First-principles data

1. MoNa4O8Sc3 [R-3m]: r²SCAN+U main component Vzz of the EFG tensor at Sc 2.23 ×10²¹ V/m², EFG asymmetry parameter η at the Sc site 0.31, Sc quadrupolar coupling constant CQ (absolute value) 11.9 MHz, position of the highest-frequency peak in the scandium NQR spectrum 2.52 MHz, main component Vzz of the EFG tensor at Mo 1.85 ×10²¹ V/m², EFG asymmetry parameter η at the Mo site 0.02
2. Ti2NbGe6 [C222]: DFT (r2SCAN) Nb quadrupolar coupling constant CQ (absolute value) 9.83 MHz, position of the highest-frequency peak in the niobium NQR spectrum 1.64 MHz
3. a-Al2O3–Al interface: r²SCAN with HSE06 band edges (remark: a learned potential made the glass; doubtful) p-type SBH 4.61 eV
4. Al10LuOs2 [Cmcm]: DFT (r2SCAN) B0 132 GPa
5. AlAu3Ba2Sn4 [P-4m2]: DFT (r2SCAN) ε′(633 nm) 1.7, imaginary part of the dielectric function at 633 nm 20
6. Be2GeO7Pr2 [P-421m], at 300 K: DFT (r2SCAN) 50% quantile of the κL-weighted phonon frequency distribution for a 100 nm grain size 74 1/cm, 90% quantile of the κL-weighted phonon frequency distribution for a 100 nm grain size 211 1/cm
7. AlCoPtTi [R3m], substitutional Nb on the Ti site, 1 in 8: PBEsol+DMFT maximum PM-phase persistent d-shell moment 1.292 μ_B, highest instantaneous on-site magnetic moment of the d electrons 1.707 μ_B
8. MoNb3Ta [P-1]: MACE-MPA-0 (machine-learned potential) V/N 17.7 Å^3/atom
9. O9P3Ru [P-1]: DFT (r2SCAN) stiffness matrix element C45 1.6 GPa, stiffness matrix element C46 -2.2 GPa, stiffness matrix element C56 -7.3 GPa
10. ScInBr4 [C2/m]: r²SCAN+rVV10 average Bader volume of Sc 10.5 Å³, average Bader volume of In 31.1 Å³, average Bader volume of Br 36.2 Å³
11. Ca2Co3FeP2Si2 [C2], +2.4% biaxial strain in the (001) plane: DFT (r2SCAN) (remark: without LO-TO splitting) maximum zone-center phonon frequency (no LO-TO splitting) 401 1/cm
12. HgOSc3 [Pm-3m]: DFT (r2SCAN) main component Vzz of the EFG tensor at Sc -1.61 ×10²¹ V/m², EFG asymmetry parameter η at the Sc site 0.00, Sc quadrupolar coupling constant CQ (absolute value) 8.56 MHz, position of the highest-frequency peak in the scandium NQR spectrum 1.83 MHz, main component Vzz of the EFG tensor at Hg 0.00 ×10²¹ V/m², main component Vzz of the EFG tensor at O 0.00 ×10²¹ V/m²
13. I3NdO9 [P21/c], substitutional N on the O site, site 4e at 0.36 0.09 0.95: r²SCAN with HSE06 band edges (remark: further charges may be stable) emission bandwidth at 300 K for electron capture by a center of charge 0 0.60 eV
14. MnSb2Se4 [C2/m]: hybrid DFT (HSE06) computed energy gap 1.35 eV; vs experiment: band gap 0.31 eV (powder, infrared diffuse reflectance)
15. CTe2 [Cmce], at 6 GPa: r²SCAN+D4 electronic density of states near the Fermi level (within about 0.2 eV) 0.193 states/eV per atom
16. AgAsSnTe3 [P21/m]: r²SCAN with spin–orbit coupling (remark: The undoped crystal's own electrons and holes change the coefficient by 10 μV/K or more up to 10¹⁹ per cm³ at 600 K and up to 10²⁰ at 900 K, and the second set's often at heavier doping and lower temperature too. Those values, of which some even have their sign reversed, hang on the gap, and on giving electrons and holes the same relaxation time. r2SCAN usually makes a gap too narrow. HSE06 gives these bands a gap of 0.54 eV) undoped thermopower at 300 K with ∇T along the direction of best electrical conduction 308 μV K⁻¹, undoped thermopower at 600 K with ∇T along the direction of best electrical conduction 107 μV K⁻¹, undoped thermopower at 900 K with ∇T along the direction of best electrical conduction 29 μV K⁻¹, thermopower S at 300 K (undoped, direction of second-highest electrical conductivity) -440 μV K⁻¹, thermopower S at 600 K (undoped, direction of second-highest electrical conductivity) -287 μV K⁻¹, thermopower S at 900 K (undoped, direction of second-highest electrical conductivity) -225 μV K⁻¹
17. C15H16AgN3O3S(110) slab [P-1], terminated by 2 H (out of C2H5S) over half a layer of C, C2H3S (out of C2H5S) and C3H, from the bulk band edges: r²SCAN+rVV10 VBM depth below vacuum 5.15 eV
18. ordered Sn0.75Ge0.25Te [Pm]: rVV10 lowest zone-center optical phonon frequency (negative if imaginary) 14.78 1/cm
19. ordered Sc0.5Al0.5N [P3m1], at 2.5 GPa: G0W0+BSE Eb (lowest direct exciton) 0.392 eV, energy of the lowest optically active exciton 4.430 eV, n at 589 nm including e–h interaction 2.360
20. ZnSb2O6 [P42/mnm], on the r2SCAN structure: HSE06 with spin-orbit coupling computed minimum direct band gap 2.77 eV; vs experiment: optical gap 3.38 eV (the weak onset of a forbidden direct transition, at an unstated temperature, from a Tauc plot, on a single crystal)
21. ScSnF5 [Immm]: DFT (r2SCAN) K/μ 3.24, longitudinal sound velocity vL 5.27 km/s, S-wave velocity VS 2.46 km/s, mean sound velocity vm 2.77 km/s, Debye temperature 320 K, κ_min 0.85 W/m·K
22. Ba2Ga5Al3 [P-4m2]: DFT (r2SCAN) volume-normalized absorption cross section of a small nanosphere in water (400–700 nm) 10 μm²/μm³, volume-normalized absorption cross section of a small nanosphere in water (700–1350 nm) 4.7 μm²/μm³
23. ordered Nb0.375Ta0.625 [P4/mmm]: DFT (r2SCAN) V/N 18.0 Å^3/atom
24. Mg5In2Sn [Immm]: DFT (r2SCAN) stiffness matrix element C11 81.1 GPa, stiffness matrix element C12 32.2 GPa, stiffness matrix element C13 31.0 GPa, stiffness matrix element C22 75.4 GPa, stiffness matrix element C23 32.2 GPa, stiffness matrix element C33 81.3 GPa
25. Ba2Pd(001) slab [Pnma]: DFT (r2SCAN) work function Φ 2.20 eV
26. GaSn3Zr5 [P63/mcm]: DFT (r2SCAN) main component Vzz of the EFG tensor at Ga 4.20 ×10²¹ V/m², EFG asymmetry parameter η at the Ga site 0.00, Ga quadrupolar coupling constant CQ (absolute value) 17.4 MHz, position of the highest-frequency peak in the gallium NQR spectrum 8.69 MHz, main component Vzz of the EFG tensor at Sn -8.99 ×10²¹ V/m², EFG asymmetry parameter η at the Sn site 0.77
27. Heusler GaMnRu2 [Fm-3m], neutral Ga vacancy, Ga-rich: DFT (r2SCAN) (remark: ends as Ru on Ga's site beside a vacancy of Ru) unrelaxed defect formation energy 4.39 eV, change in net magnetisation 1.7 μ_B
28. Ga2Si3Sr3 [Cmcm]: DFT (r2SCAN) reflectivity (450 nm) 43 %, reflectivity (550 nm) 43 %, reflectivity (633 nm) 41 %, reflectivity (650 nm) 41 %
29. Ca2Cl2O2 [C2/m]: hybrid DFT (HSE06) computed band gap energy Eg of the free-standing monolayer 5.07 eV
30. Y4In2O [P21/m], (010) surface, ending in half a plane of Y over Y2In2O: DFT (r2SCAN) mean in-plane tensile surface stress 0.0 N/m
31. Ti2VBC2 [Cmcm], (010) surface, slab: large: RPBE hydrogen adsorption energy calculated with the RPBE functional -0.56 eV
32. KC9 [P-62m]: DFT (r2SCAN) total magnetic moment per atom 0.00 Bohr magnetons per atom